r²SCAN gives CaScAu2Ga2 (P-3m1) a bulk modulus B of 78 GPa.

PET-OMat-S (machine-learned potential) predicts that IrAg2Ni (I4/mmm) has a bulk modulus B of 153 GPa.

r²SCAN+rVV10 gives Sn5SbTe4 (I4/mmm) a bulk modulus B of 48 GPa.

r²SCAN+rVV10 gives CsGeTaS5 (P-1) a bulk modulus B of 23 GPa.

r²SCAN+rVV10 predicts that KNaPtTe2 (Cmc21) has a bulk modulus B of 29 GPa.

r²SCAN+U+rVV10 gives WF5 (C2/c) a bulk modulus B of 24 GPa.

PBEsol0 predicts that Al6MoO12 (R-3) has a bulk modulus B of 251 GPa.

r²SCAN+rVV10 gives V7Te12 (C2/m) a bulk modulus B of 41 GPa.

r²SCAN predicts that Na3OCl (Pm-3m) has a bulk modulus B of 37 GPa.

r²SCAN gives Fe8Si (R-3) a bulk modulus B of 174 GPa.

r²SCAN+U gives Cr2Ti2O7 (C2/m) a bulk modulus B of 159 GPa.

r²SCAN+U predicts that MgV4O8 (Pm) has a bulk modulus B of 134 GPa.

GGA-PBEsol gives NbVCo (P4122) a bulk modulus B of 228 GPa.

GGA-PBEsol predicts that YOsSi3 (I4mm) has a bulk modulus B of 137 GPa.

r²SCAN predicts that AgNi2Se3 (P-3m1) has a bulk modulus B of 65 GPa.

r²SCAN gives Pt9Ga3B4 (P-62c) a bulk modulus B of 208 GPa.

r²SCAN gives La3Pt2ZnIn3 (P-62m) a bulk modulus B of 82 GPa.

r²SCAN+rVV10 gives Sc4Se5S (C2/m) a bulk modulus B of 54 GPa.

r²SCAN gives B27 FeB a bulk modulus B of 238 GPa. In experiments on FeB (Pnma), the bulk modulus is 248 GPa (powder, X-ray diffraction in a diamond anvil cell to 24 GPa).

r²SCAN predicts that Ti3VGa2N2 (P3m1) has a bulk modulus B of 170 GPa.

r²SCAN predicts that Zr6CON (P42nm) has a bulk modulus B of 173 GPa.

EAM (force field) gives FePt3Ni12 (P4/mmm) a bulk modulus B of 197 GPa.

r²SCAN+rVV10 predicts that SnS (Cmc21) has a bulk modulus B of 29 GPa. Experimentally, SnS (alpha) has a bulk modulus of 36.6 GPa.

r²SCAN+rVV10 predicts that Th5Ni2Sb4Te4 (I-4) has a bulk modulus B of 72 GPa.

r²SCAN predicts that Fe3Sn2Ge (P6/mmm) has a bulk modulus B of 103 GPa.

r²SCAN predicts that CaSc2Au3 (P4/mmm) has a bulk modulus B of 89 GPa.

r²SCAN gives KNb4O5F (P4/mmm) a bulk modulus B of 161 GPa.

r²SCAN predicts that Hf6O (P-31m) has a bulk modulus B of 136 GPa.

r²SCAN gives La2W3Si4 (P21/c) a bulk modulus B of 147 GPa.

r²SCAN predicts that GaSbO4 (I41md) has a bulk modulus B of 214 GPa.

r²SCAN+U gives BaVO3 (P1) a bulk modulus B of 121 GPa.

rVV10 gives XeC2O4F2 (C2/m) a bulk modulus B of 12 GPa.